First-principles data

Q: What does r²SCAN give for BaSrZr2O6 (Cmmm)?
A: The bulk modulus is 157 GPa.

Q: What does HSE06+SOC give for Ag2GeS3 (Cc)?
A: The intrinsic electrical conductivity divided by the relaxation time at 900 K is 0.00061 ×10¹⁸ per Ω m s.

Q: What does r²SCAN give for Ta6FeRu (I4/mmm)?
A: The N(EF) is 0.46 per eV per atom.

Task: estimate the HSE result for NpLiKSe3 (P2_1/m).
Answer: calculated direct band gap 2.27 eV

Task: estimate the r²SCAN result for GaRuCu2 (P4/mmm).
Answer: ε″ (interband, 3 eV) 13 and ε″ (interband, 5 eV) 6.6

Q: What does r²SCAN give for MoNi5Pt6 (Cmmm)?
A: The E_form is -0.17 eV atom⁻¹.

Task: estimate the vdW-DF3-opt2 result for ordered LaGa0.5Al2.5 (Amm2).
Answer: density of states N(E) averaged over approximately EF ± 0.4 eV 0.339 states/eV per atom

Task: estimate the HSE result for MnFrAtO6 (P312).
Answer: calculated direct band gap 2.61 eV and calculated band gap in the presence of spin-orbit coupling 2.58 eV

Task: estimate the r²SCAN with HSE06 band edges result for a substitutional nitrogen impurity at the oxygen site in YNa2KSi6O15 (Imma) (site 8h at 0 0.12 0.41, in the growth that favours it most) (remark: further charges may be stable).
Answer: defect formation energy at the valence band maximum (q = 0) 2.26 eV and defect formation energy at the valence band maximum (q = -1) 5.11 eV

Q: What does r²SCAN give for Ti4C2ON (P2/m)?
A: The Drude plasma energy ħΩ_p is 5.25 eV, the Fermi velocity vF (rms) is 5.44 ×10⁵ m/s, the electrical resistivity times electron MFP is 10.2 ×10⁻¹⁶ Ω m², the lowest plasma frequency ωp is 4.30 eV, the maximum plasma frequency is 5.80 eV and the resistivity–mean free path product along the best axis is 8.54 ×10⁻¹⁶ Ω m².

Task: estimate the TM result for antimony selenobromide (P3m1).
Answer: strong-absorption onset (α = 10 μm⁻¹) 1.952 eV, reflectance at 589 nm 36.92 %, refractive index at 589 nm 4.006, 589 nm extinction coefficient 0.584, refractive index at 193 nm 0.879 and 193 nm extinction coefficient 1.918

Task: estimate the r²SCAN+rVV10 result for C8H16N2O6 (P2_1/c).
Answer: occupation n_2p per C atom 2.5, centre of gravity of the occupied C 2p states with respect to the top of the valence band -6.19 eV, occupation n_1s per H atom 0.5, centre of gravity of the occupied H 1s states with respect to the top of the valence band -6.76 eV, occupation n_2p per O atom 4.8 and centre of gravity of the occupied O 2p states with respect to the top of the valence band -4.22 eV

As measured, unstrained CdS (P63mc) has a band gap of 2.4 eV (295 K).
Task: estimate the DD-RSH-CAM result for rock-salt cadmium sulphide (Fm-3m) (+1.5% uniaxial strain along [001]).
Answer: calculated smallest valence-to-conduction band gap at the same k-point 2.752 eV

Q: What does r²SCAN+rVV10 give for CoZnSb6 (C2/m)?
A: The Zn quadrupolar coupling constant CQ (absolute value) is 3.75 MHz and the Zn NQR frequency ν_NQR (highest line) is 1.02 MHz.

Task: estimate the r²SCAN result for Y8P4Se3 (C2/m).
Answer: interband ε2 averaged over 800–2500 nm 16

Experimentally, Ni3Zr3Sb4 (I-43d) has a thermal conductivity of 4.588 W/(m K) (300 K).
Q: What does Boltzmann equation in the hybrid HSE06 give for Ni3Zr3Sb4 (I-43d)?
A: The relative coherence contribution to the lattice thermal conductivity at 300 K (BTE, HSE06) is 6.58 %, the max-to-min anisotropy ratio of the phonon thermal conductivity at 300 K from HSE06 BTE calculations is 1.00, the lattice thermal conductivity along the least conductive direction at 300 K (BTE, HSE06) is 4.46 W m-1 K-1, the phonon ⟨Γ/ω⟩ at 300 K (HSE06, BTE) is 0.64 %, the mean phonon thermal conductivity at 300 K from Boltzmann transport with the HSE06 hybrid functional is 4.46 W m-1 K-1 and the κl,avg (HSE06, T = 300 K, grain size 20 nm) is 2.03 W m-1 K-1.

Q: What does r²SCAN give for LiGe2N3 (Cmc21)?
A: The average volume per atom is 11.1 Å^3/atom.

Task: estimate the r²SCAN result for AlFe5Hf4 (P4/mmm).
Answer: ε″ (interband, 3 eV) 20 and ε″ (interband, 5 eV) 11

Task: estimate the r²SCAN+rVV10 result for the (102) facet of SrSHI (Pnma).
Answer: γ_surf 0.30 J/m²

Task: estimate the r²SCAN result for Rh4NiY5 (P4/mmm).
Answer: ε″ (interband, 3 eV) 10 and ε″ (interband, 5 eV) 8.8

In the lab, Fe2O3 (hematite, R-3c) shows a formation enthalpy of -1.704 eV/atom (298 K).
Task: estimate the r²SCAN+U result for Rh2O3(II)-type iron(III) oxide (Pbcn).
Answer: E_form -1.65 eV atom⁻¹

Q: What does r²SCAN+SOC give for SnTeSe4 (C2/m) (remark: The undoped crystal's own electrons and holes change the coefficient by 10 μV/K or more up to 10¹⁸ per cm³ at 300 K, up to 10¹⁹ at 600 K and up to 10²⁰ at 900 K, and the second set's often at heavier doping and lower temperature too. Those values, of which some even have their sign reversed, hang on the gap, and on giving electrons and holes the same relaxation time. r2SCAN usually makes a gap too narrow. HSE06 gives these bands a gap of 0.47 eV)?
A: The relaxation-time-normalized electrical conductivity of the undoped crystal along its most conductive axis at 300 K is 0.038 ×10¹⁸ per Ω m s, the relaxation-time-normalized electrical conductivity of the undoped crystal along its most conductive axis at 600 K is 0.98 ×10¹⁸ per Ω m s, the relaxation-time-normalized electrical conductivity of the undoped crystal along its most conductive axis at 900 K is 3.9 ×10¹⁸ per Ω m s, the undoped electrical conductivity over relaxation time along the second principal axis at 300 K is 0.036 ×10¹⁸ per Ω m s, the undoped electrical conductivity over relaxation time along the second principal axis at 600 K is 0.89 ×10¹⁸ per Ω m s and the undoped electrical conductivity over relaxation time along the second principal axis at 900 K is 3.6 ×10¹⁸ per Ω m s.

Task: estimate the r²SCAN result for TiInCuSe3 (Cmcm).
Answer: B/G ratio 1.69, longitudinal sound velocity 3.42 km s⁻¹, shear wave velocity 1.97 km s⁻¹, mean sound speed 2.18 km s⁻¹, Debye temperature (ΘD) 233 K and lower limit of lattice thermal conductivity 0.53 W m-1 K-1

Q: What does HSE give for N on O's site in Y2MoO3(SeO3)3 (P-1) (site 2i at 0.08 0.6 0.38)?
A: The ε(0/+) − Ev is 1.69 eV, the Ec − ε(0/+) is 2.50 eV, the ε(−/0) − Ev is 1.99 eV and the Ec − ε(−/0) is 2.19 eV.